r²SCAN gives a neutral O vacancy (site 2 of 4) in MgCu2P2O8 (C2) (52-atom cell) a computed maximum gap around the Fermi energy of 2.432 eV and a computed occupied-unoccupied gap of 0.384 eV. r2SCAN+rVV10 predicts that RbGeI3 (P212121) has an average volume per atom of 38.2 Å³/atom. As measured, RbGeI3 (Pm-3m) has a volume of 43.07 Å³/atom (diffraction).